Calculated properties

Ni4Rh3Pt in C222 was studied in r²SCAN, where its crystallographic density D_x equals 12.15 g/cc, its ΔE vs. competing phases equals 30 meV atom⁻¹, its cohesive energy (E_coh) equals 5.09 eV/atom and its DOS at the Fermi level equals 1.06 per eV per atom. hexagonal diamond Si in P63/mmc was studied in HSE06, where its calculated direct gap E_g,dir equals 1.723 eV. Measurements on Si (Fd-3m) find a smallest direct gap of 3.4 eV (298 K, at Γ). Within r²SCAN, BaAgIn in P-6m2 is found to have a bulk modulus B_0 of 34 GPa. Ga3Si5P2 in R3m was studied in PBEsol, quasi-harmonic to first order, where its mean linear CTE (300–1000 K, PBEsol) equals 3.4 10⁻⁶/K, its average linear thermal expansion coefficient at 300 K (PBEsol) equals 2.5 10⁻⁶/K, its PBEsol Grüneisen parameter γ at 300 K equals 0.36 and its PBEsol thermal pressure coefficient at 300 K equals 0.62 MPa/K. Within HSE06, Sn2SeS in P21/m is found to have a calculated minimum direct energy gap of 1.41 eV. Within phonons alone in PBEsol, at 300 K, LiMoN2 in R3m is found to have an electron mean free path at 300 K of 0.8 nm. CsClF4 in I4/mcm was studied in HSE06, where its calculated electronic band gap equals 5.85 eV. Within r²SCAN, ErRhSn in P-62m is found to have an atomic volume of 20.4 A^3/atom. When it is measured, the volume is 20.32 Å³/atom (diffraction). Cs4Pu3O12 in C2/m was studied in r²SCAN, where its crystallographic density D_x equals 6.22 g/cc, its ΔE vs. competing phases equals 35 meV atom⁻¹ and its cohesive energy (E_coh) equals 4.84 eV/atom. NbCoAs in Pnma was studied in PBE, where its ΔH_f equals -0.52 eV/atom. Within r2SCAN+U, Bi2CoFeO6 in P1 is found to have a crystallographic density D_x of 8.62 g/cc and a ΔE vs. competing phases of 50 meV atom⁻¹. AgMo3 in P4/mmm was studied in EAM (force field) (remark: doubtful: it relaxed to a cell whose proportions differ from the given one's by over 8%), where its atomic volume equals 16.2 A^3/atom. Within r²SCAN, Hf2TcIr in P4/mmm is found to have a ΔH_f of -0.90 eV/atom. Within PBEsol, O3-NaScO2 is found to have a lattice parameter a of 3.142 Å, a lattice constant c of 16.19 Å, a crystallographic density D_x of 3.597 g/cc, a mean nearest-neighbour distance of 2.195 Å, a shortest Na–neighbor distance in the first coordination shell of 2.419 Å and a distance from sodium to the furthest atom in its first coordination sphere of 2.419 Å. In the lab, NaScO2 (R-3m) shows a = 3.166, c = 16.27 Å (diffraction). Within vdW-DF3-opt2, InSnSeCl in Pmn2_1 is found to have a magnetization M of 0.00 Bohr magnetons per atom. the AlB2-type zirconium diboride(11-22) surface in P6/mmm was studied in r2SCAN+rVV10, where its specific surface energy equals 3.36 J/m2. Ca2YNbO6 in P2_1/c was studied in HSE06, where its calculated electronic band gap equals 5.04 eV. Within r2SCAN+D4, CdCl2-type CdBr2 in R-3m is found to have a ΔH_f of -1.06 eV/atom. As measured, it has a formation enthalpy of -314.6 kJ/mol (298 K). Ag2SnBr6 in Cm was studied in HSE06, where its calculated electronic band gap equals 1.63 eV. Within PBEsol+DMFT at 600 K, NaMn3O4 in Pm-3m (double counting: following, kelvin: 600) is found to have a magnetic-ion PDOS normalized to the total DOS at the poorer DMFT gap edge (0 when the gap is absent or determined by a wide band) of 0.0 % and a DMFT average long-lived local moment per Mn atom of 4.6 μ_B. Sr4CdZnP4 in Pmm2 was studied in r²SCAN, where its crystallographic density D_x equals 4.14 g/cc and its cohesive energy (E_coh) equals 3.40 eV/atom. Bi2SnTe2 in R-3m was studied in r2SCAN, for the best-conducting or the mean polarisation (remark: above a zero of ε1 at 1.81 eV that is too damped to count), where its ħω_p of the lowest plasmon (most conductive polarisation or polarisation average) equals 15.47 eV. aluminum nitride was studied in r²SCAN, where its atomic volume equals 10.4 A^3/atom. In experiments on AlN (P63mc), the volume is 10.43 Å³/atom (diffraction). Within r2SCAN+rVV10, Zn4SbPI2 in Pc is found to have a magnetization M of 0.00 Bohr magnetons per atom. Within HSE06, Li2PtSe3 in C2/m is found to have a calculated minimum direct energy gap of 1.61 eV. EuSO4 in I41/a was studied in r²SCAN, where its magnetization M equals 1.17 Bohr magnetons per atom. fcc calcium (at a pressure of 1.5 GPa) was studied in r2SCAN+D3(BJ), where its atomic volume equals 39.3 A^3/atom. In experiments on Ca (Fm-3m) at ambient pressure, the volume is 43.34 Å³/atom (diffraction). Within r2SCAN+rVV10, Pd2SeSCl2 in Cm is found to have an atomic volume of 21.7 A^3/atom. TiSiC2 in P3m1 was studied in r²SCAN, where its static dielectric constant equals 17.7. Ni3OsIr2Pt2 in P4/nmm was studied in r²SCAN, where its atomic volume equals 13.2 A^3/atom. Within PBEsol with the coupling to phonons, Pd2AgH2 in P-3m1 is found to have a γ of 3.77 mJ/(mol K²). Within PBEsol, HfSiC2 in P3m1 ((0001) biaxial strain, ε = +1.6%) is found to have an elastic stiffness c33 of 201.4 GPa, an elastic stiffness c44 of 56.88 GPa, an energy relative to the unstrained structure of 4.586 meV atom⁻¹, a ⟨σ_∥⟩ (tension positive) of 3.599 GPa, a ν_H of 0.326 and a v_L (polycrystal) of 5.785 km s⁻¹.